Ga2AlAsTe3 (Cm, no. 8) by r2SCAN+rVV10 -> bulk modulus K 44 GPa
BaCu2GaAl2 (Cmcm, no. 63) by r²SCAN -> bulk modulus K 74 GPa
FeGa8Si7O28 (P1, no. 1) by r²SCAN -> bulk modulus K 124 GPa
KSbO2 (C2/c, no. 15) by r²SCAN -> bulk modulus K 31 GPa
SrMgGe3 (Cmcm, no. 63) by r²SCAN -> bulk modulus K 50 GPa
Sc6AgGaC2 (Fm-3m, no. 225) by GGA-PBEsol -> bulk modulus K 105 GPa
MnPo (F-43m, no. 216) by r2SCAN+rVV10 -> bulk modulus K 37 GPa
MnAl5 (P-62m, no. 189) by r²SCAN -> bulk modulus K 78 GPa
KLaSiSe4 (P21) by r2SCAN+rVV10 -> bulk modulus K 24 GPa
Ti3Al (Pm-3n) by r²SCAN -> bulk modulus K 111 GPa; vs measured: Ti3Al (P63/mmc): bulk modulus = 113 GPa
MgTaCu2 (Pmmm, no. 47) by GGA-PBEsol -> bulk modulus K 120 GPa
Y3Co2Pt (P4/mmm, no. 123) by r²SCAN -> bulk modulus K 90 GPa